Simulation summary

* wolframite-type indium vanadate: r²SCAN+D3(BJ) calculated maximum gap around the Fermi energy 2.054 eV, calculated E_LUMO − E_HOMO 2.054 eV
* stannite Cu2HgSiTe4 in I-42m, Pt_Cu center, 1 out of 8: DFT-HSE06 calculated maximum gap around the Fermi energy 0.395 eV, calculated E_LUMO − E_HOMO 0.000 eV
* Rb2CoS2 in Ibam: GW (G0W0@r²SCAN) (remark: not the ground state) calculated maximum gap around the Fermi energy 2.587 eV, calculated E_LUMO − E_HOMO 2.587 eV
* K3CuC4N4 in R3c, neutral C vacancy (3-fold site), 48-atom cell: DFT-PBEsol calculated maximum gap around the Fermi energy 1.732 eV, calculated E_LUMO − E_HOMO 1.282 eV
* IGZO (InGaZnO4) in R3m, Hg_In center, 1 out of 4: DD-r²SCANH calculated maximum gap around the Fermi energy 1.800 eV, calculated E_LUMO − E_HOMO 0.000 eV, cell spin magnetic moment 1 μ_B, largest on-site spin moment 0.173 μ_B [measured: undoped InGaZnO4 (R-3m): band gap 3.27 eV (powder, optical gap)]
* ordered Hf0.2Ti0.8S2 in P-3m1: B3LYP calculated maximum gap around the Fermi energy 1.221 eV, calculated E_LUMO − E_HOMO 1.221 eV
* Sc2Mn2O7 in Fd-3m: HISS calculated maximum gap around the Fermi energy 3.469 eV, calculated E_LUMO − E_HOMO 3.469 eV, largest on-site spin moment 2.815 μ_B
* chalcopyrite ZnSnP2 in I-42d, Se substituting for Sn, 1 in 10: DFT-r2SCAN calculated maximum gap around the Fermi energy 0.948 eV, calculated E_LUMO − E_HOMO 0.948 eV [measured: ZnSnP2 (chalcopyrite, I-42d): band gap 1.45 eV (300 K, direct, undoped)]
* ordered Sn0.2Ge0.8S0.4Te0.6 in Cm: DFT-HSE06 calculated maximum gap around the Fermi energy 0.510 eV, calculated E_LUMO − E_HOMO 0.510 eV
* ordered ZnS0.375Se0.25Te0.375 in Pm, neutral V_Te center (site 3 of 3), supercell of 32 atoms: DD-r²SCANH calculated maximum gap around the Fermi energy 2.238 eV, calculated E_LUMO − E_HOMO 2.238 eV
* PtS2O8 in C2/m, neutral V_O center (site 3 of 3), supercell of 33 atoms: HSE06+D3(BJ) calculated maximum gap around the Fermi energy 3.369 eV, calculated E_LUMO − E_HOMO 3.369 eV
* scheelite-type barium molybdate in I4_1/a, Au_Mo center, 1 out of 4: GW (G0W0@r²SCAN) calculated maximum gap around the Fermi energy 1.978 eV, calculated E_LUMO − E_HOMO 1.471 eV [measured: BaMoO4 (I41/a): optical gap 4.43 eV (at an unstated temperature, by optical absorption, on a single crystal)]
* CsNaCuP in P2_1/m: DFT-r2SCAN calculated maximum gap around the Fermi energy 0.791 eV, calculated E_LUMO − E_HOMO 0.791 eV
* Sc4InAlN6 in Pmm2, Pb_In center, 1 out of 4: DFT-HSE06 calculated maximum gap around the Fermi energy 1.617 eV, calculated E_LUMO − E_HOMO 0.000 eV
* chalcopyrite silver gallium telluride, Sc_Ag center, 1 out of 8: DFT-HSE06 calculated maximum gap around the Fermi energy 1.094 eV, calculated E_LUMO − E_HOMO 0.000 eV [measured: undoped AgGaTe2 (chalcopyrite, I-42d): band gap 1.32 eV (298 K, direct)]
* ordered Ga0.25Al0.75P in Pmm2, neutral Al_Ga center, biaxially strained by -0.75% in the (100) plane ({110} in cubic notation), cell of 32 atoms: DFT-HSE06 calculated maximum gap around the Fermi energy 2.191 eV, calculated E_LUMO − E_HOMO 2.191 eV
* NaBC in P63/mmc, Si substituting for B, 1 in 18: DFT-PBEsol calculated maximum gap around the Fermi energy 0.533 eV, calculated E_LUMO − E_HOMO 0.000 eV
* ZnInF5 in C2/c, O substituting for F (site 1 of 3), 1 in 20: HISS calculated maximum gap around the Fermi energy 4.842 eV, calculated E_LUMO − E_HOMO 4.842 eV, cell spin magnetic moment 1 μ_B, largest on-site spin moment 0.875 μ_B
* Cd3Hg4STe6 in P1, Zn substituting for Hg (site 2 of 4), 1 in 8: DFT-HSE06 calculated maximum gap around the Fermi energy 0.696 eV, calculated E_LUMO − E_HOMO 0.696 eV
* ScBiSb2Te6 in Cm: DFT-r2SCAN calculated maximum gap around the Fermi energy 0.704 eV, calculated E_LUMO − E_HOMO 0.704 eV
* Li3ClI2 in Imm2, Br_I center, 1 out of 10: DFT-HSE06 calculated maximum gap around the Fermi energy 5.195 eV, calculated E_LUMO − E_HOMO 5.195 eV
* ordered KTa0.5Nb0.5O3 in Imm2, neutral V_O center (site 1 of 3), supercell of 30 atoms: DFT-PBEsol (remark: doubtful: the moment doesn't fit the electron count, so bands are partly filled on this k-mesh) calculated maximum gap around the Fermi energy 1.997 eV, calculated E_LUMO − E_HOMO 0.000 eV [measured: undoped KTa0.5Nb0.5O3 (alloy): band gap 3.6 eV]
* ZrSn3S8 in P3m1, Pb_Sn center (site 3 of 3), 16.7% Pb doping: HSE12s calculated maximum gap around the Fermi energy 1.344 eV, calculated E_LUMO − E_HOMO 1.344 eV
* BaMg2As2 in I4/mmm, neutral Li_i center, supercell of 45 atoms: AM05 calculated maximum gap around the Fermi energy 0.534 eV, calculated E_LUMO − E_HOMO 0.000 eV
* La2ZnPtO6 in C2/m, Ga_Zn center, 1 out of 4: r²SCAN+D3(BJ)-ATM (remark: doubtful: the moment doesn't fit the electron count, so bands are partly filled on this k-mesh) calculated maximum gap around the Fermi energy 1.319 eV, calculated E_LUMO − E_HOMO 0.000 eV
* La3NTe3 in C2/m: revM11 calculated maximum gap around the Fermi energy 6.230 eV, calculated E_LUMO − E_HOMO 6.230 eV
* ordered K1.5Na0.5ZnSn in Pm, neutral Zn_Na center, supercell of 32 atoms: DFT-HSE06 calculated maximum gap around the Fermi energy 0.362 eV, calculated E_LUMO − E_HOMO 0.000 eV
* cubic calcium metasilicate perovskite in Pm-3m, Nb_Ca center, 1 out of 8: DFT-HSE06 calculated maximum gap around the Fermi energy 3.427 eV, calculated E_LUMO − E_HOMO 1.353 eV, cell spin magnetic moment 3 μ_B, largest on-site spin moment 2.310 μ_B
* Ga3Al2N4P in Cm, neutral P-on-Ga antisite (site 3 of 3), 30-atom cell: HSEsol calculated maximum gap around the Fermi energy 1.470 eV, calculated E_LUMO − E_HOMO 1.470 eV
* thorium(IV) nitride (Th3N4) in R-3m, P_N center (3-fold site), 6.25% P doping: DFT-HSE06 calculated maximum gap around the Fermi energy 2.213 eV, calculated E_LUMO − E_HOMO 2.213 eV [measured: undoped Th3N4 (R-3m): band gap 1.7 eV]
* Sr3Sn2O7 in Cmcm, Ge substituting for O (site 1 of 4), 1 in 14: DFT-PBEsol (remark: doubtful) calculated maximum gap around the Fermi energy 0.246 eV
* ordered Ga0.75Al0.25P0.75As0.25 in Pm, Sn_Al center, 1 out of 4: DFT-HSE06 calculated maximum gap around the Fermi energy 1.756 eV, calculated E_LUMO − E_HOMO 0.000 eV